Calculated properties

Compound & Symmetry & Case & Method & Remark & Result & observed \\
\hline
InPt$_{9}$V$_{2}$ & #123 & - & r2SCAN & - & DOS at E$_{F}$ 0.58 per eV per atom & - \\
ZnBeSe2 & Pna21 & electrons & HSE06 + SOC & - & Seebeck coefficient S at T = 600 K and doping concentration 1e+18 cm⁻³ -471 μV/K; Seebeck coefficient S at T = 600 K and doping concentration 1e+19 cm⁻³ -296 μV/K; Seebeck coefficient S at T = 600 K and doping concentration 1e+20 cm⁻³ -196 μV/K; Seebeck coefficient S at T = 600 K and doping concentration 1e+21 cm⁻³ -95 μV/K & - \\
MoCrNiRu & Pmmm & - & r2SCAN & - & bulk modulus B$_{0}$ 236 GPa & - \\
SnCdCu$_{2}$Te$_{3}$Se & #8 & - & r²SCAN+rVV10 & - & V/N 28 Å^3/atom & - \\
GaIn$_{6}$N$_{2}$Sb$_{5}$ & #160 & - & PBEsol & - & V/N 28 Å^3/atom & - \\
CoMnCrO4 & P4122 & - & r²SCAN+U & may be too low, without LO-TO splitting & highest lattice vibrational frequency 690 cm^-1 & - \\
cristobalite-type PNO & #24 & biaxially strained by -2% in the (010) plane & HSE06 & - & computed lowest direct band-gap energy E$_{dir}$ 7.213 eV & - \\
BiPd$_{4}$BaAs$_{2}$ & #123 & - & r2SCAN & - & shear modulus 15.5 GPa; Young's modulus (Y) 43.5 GPa; Poisson's ratio σ 0.40; calculated density 8.57 g/cm3; bulk modulus of elasticity 72.5 GPa; A$_{U}$ 0.36 & - \\
MoSeS & P-6m2 & holes & HSE06 + SOC & - & largest ratio of power factor to scattering time at 300 K 7.5 ×10¹⁰ W/(m K² s); largest ratio of power factor to scattering time at 600 K 17 ×10¹⁰ W/(m K² s); largest ratio of power factor to scattering time at 900 K 30 ×10¹⁰ W/(m K² s) & - \\
RuMg$_{2}$H$_{6}$ & #225 & (111) face, t$_{film}$ = 15.2 Å & HSE12 & doubtful: it includes the strain energy of another functional's geometry & surface energy 0.5 J m⁻² & - \\
beta-Ga2O3 & C2/m & C on O's site next to Li on Ga's site & HSE06 & C_O–Li_Ga(-2) has rearranged away from the named sites & binding energy of the complex (positive means attraction) for n-type limit, E$_{F}$ = E$_{c}$ -1.05 eV & - \\
Mg3BeC2 & Pn-3m & - & PBEsol & - & enthalpy of formation 0.4 eV per atom & - \\
Y2ZnIn & Fm-3m & +1% biaxial strain in the (110) plane & HSE06 & - & lowest optical phonon frequency at Γ (imaginary shown as negative) 107.3 cm^-1 & - \\
LaCrO3 & Imma & - & MACE-MPA-0 (machine-learned potential) & - & V/N 12 Å^3/atom & LaCrO3 (Pnma): volume = 11.71 Å³/atom (298 K, diffraction) \\
LaPt3Zn2 & P6/mmm & - & r2SCAN & - & Zn quadrupolar coupling constant C$_{Q}$ (absolute value) 19.6 MHz; highest Zn NQR frequency 5.89 MHz & - \\
Ga2CrVO6 & R3 & - & r²SCAN + SOC & - & chromium orbital moment m$_{orb}$ for S ∥ c -0.024 Bohr magnetons; vanadium orbital moment m$_{orb}$ for S ∥ c -0.023 Bohr magnetons; orbital moment μ$_{L}$ of Cr for spins parallel to the a axis -0.025 Bohr magnetons; orbital moment μ$_{L}$ of V for spins parallel to the a axis -0.035 Bohr magnetons & - \\
Zr4Ge2CN & P-3m1 & - & r2SCAN & - & average Bader volume per Zr atom 13.6 Å3; average Bader volume per Ge atom 24.0 Å3; average Bader volume per C atom 14.4 Å3; average Bader volume per N atom 12.7 Å3 & - \\
LaFBrI & #160 & S substituting for I (SI), site fraction 1/7 & PBE0 & - & computed max. energy gap near E$_{F}$ 2.967 eV; computed energy separation between the highest filled and lowest empty states 1.894 eV; total spin magnetic moment of the cell 1 Bohr magnetons; maximum atom-resolved spin moment 0.488 Bohr magnetons & - \\
Y4Sc3 & C2/m & - & r2SCAN & - & maximum integrated spin magnetization within an atomic sphere 0.69 Bohr magnetons & - \\
TmPtGa & Pnma & - & r2SCAN & - & interband imaginary permittivity ε″ at 0.5 eV 70; interband imaginary permittivity ε″ at 0.75 eV 54; interband imaginary permittivity ε″ at 1 eV 38; interband imaginary permittivity ε″ at 1.25 eV 23; interband imaginary permittivity ε″ at 1.5 eV 17; interband imaginary permittivity ε″ at 2 eV 12 & - \\
ZrTe$_{2}$S & #11 & - & r²SCAN+rVV10 & - & bulk modulus B$_{0}$ 26 GPa & - \\
PrCeLi$_{2}$O$_{2}$Se$_{2}$ & #99 & - & r2SCAN & - & electron effective mass 5.40 mₑ & - \\
alpha-AlF3 & R-3c & interstitial Fe & HSE06 & - & (-/3-) transition level above the valence band 10.39 eV; (-/3-) transition level below the conduction band 0.13 eV & - \\
CaAs$_{2}$ & #63 & - & r2SCAN & - & reflectance at a wavelength of 450 nm 40 %; reflectance at a wavelength of 550 nm 55 %; reflectance at a wavelength of 633 nm 60 %; reflectance at a wavelength of 650 nm 61 % & - \\
Fe$_{12}$NdB$_{6}$ & #166 & - & r2SCAN & - & calculated density 7.25 g/cm3 & - \\
Re$_{2}$Zr$_{4}$N & #227 & - & r2SCAN & - & shear modulus 83 GPa; Young's modulus (Y) 218 GPa & - \\
Sc7S & Cmcm & - & r2SCAN & - & Sc 3d orbital occupancy per atom 1.9; mean energy of the filled scandium 3d states measured from the Fermi level -0.94 eV; S 3p orbital occupancy per atom 4.8; mean energy of the filled sulfur 3p states measured from the Fermi level -5.43 eV & - \\
Be$_{2}$ZnSe$_{3}$ & #44 & (010) face & r2SCAN & - & surface IP 6.2 eV & - \\
IrCa$_{3}$O$_{6}$ & #148 & - & HSE06 & - & computed direct band gap 2.25 eV & - \\
Tl2Ho2USe6 & C2/m & - & r²SCAN+rVV10 & - & average Bader volume per Tl atom 32.1 Å3; average Bader volume per Ho atom 16.0 Å3; average Bader volume per U atom 20.7 Å3; average Bader volume per Se atom 35.5 Å3 & - \\
P-4m2 AlInAs2(100) [zincblende (110)] on F-43m ZnSe(110) & - & - & r²SCAN+rVV10 & not checked against measurements & valence band offset E$_{v}$(AlInAs$_{2}$) − E$_{v}$(ZnSe) 0.83 eV; conduction band offset E$_{c}$(AlInAs$_{2}$) − E$_{c}$(ZnSe) 0.18 eV & - \\
MgSe & R3m & +1.6% uniaxial strain along [1-100] & PBEsol & - & V/N 26 Å^3/atom & - \\